Reported measurements

compound, source, unit-cell volume
"FeAl2O4 (spinel, Fd-3m, Z = 8, after 850 C anneal, inversion 0.163)", experimental, "542.5 Å³, or 9.69 Å³ per atom"
"SiO2 (Pnnm, Z = 36, 293 K, diffraction)", experimental, "1952 Å³, or 18.08 Å³ per atom"
"La2Zr2O7 (pyrochlore, Fd-3m, Z = 8)", experimental, "1261 Å³, or 14.33 Å³ per atom"
"NiMnSb (C1b half-Heusler, F-43m, Z = 4)", experimental, "208 Å³, or 17.33 Å³ per atom"
"Bi2TeSe2 (tetradymite type, R-3m, hexagonal axes, Z = 3)", experimental, "450.5 Å³, or 30.04 Å³ per atom"
"Ba2Mg(BO2)6 (R-3, hexagonal axes, 63 atoms per cell, single crystal, single-crystal X-ray diffraction)", experimental, "728.7 Å³, or 11.57 Å³ per atom"
"TiPo (P63/mmc, 4 atoms per cell, diffraction)", experimental, "90.66 Å³, or 22.66 Å³ per atom"
"RbNaH6C6O7 (P-1, Z = 2, 300 K, diffraction)", experimental, "471.3 Å³, or 11.22 Å³ per atom"